Computed values

r²SCAN gives W6Co6C (Fd-3m) a volume of 12.4 Å³/atom.
r²SCAN predicts that K$_2$Ba$_2$Mg$_7$Ga$_4$F$_{24}$ (Fd$\bar{3}$m, No. 227) has a volume of 13.4 Å³/atom.
r2SCAN+rVV10 gives PbTiO$_4$ (Cmmm, No. 65) a volume of 12.1 Å³/atom.
vdW-DF-cx gives Hg5SSeTe3 (Cm) a volume of 30.9 Å³/atom.
HSE06+D3 gives PCl$_3$ (P6$_3$, No. 173) (pressure: 0.5 GPa) a volume of 30.0 Å³/atom.
r²SCAN gives ordered Mg$_{0.75}$Zn$_{0.25}$Te (P$\bar{4}$3m, No. 215) (+4.5% biaxial strain parallel to (111)) a volume of 34.3 Å³/atom.
HSE06+D3 gives NO$_2$ (Im$\bar{3}$, No. 204) (pressure: 1 GPa) a volume of 12.3 Å³/atom. Experimentally, NO2 (Im-3) at ambient pressure has a volume of 12.94 Å³/atom (100 K, diffraction).
GGA-PBEsol predicts that Cu$_2$GaSi (P4/mmm, No. 123) has a volume of 13.0 Å³/atom.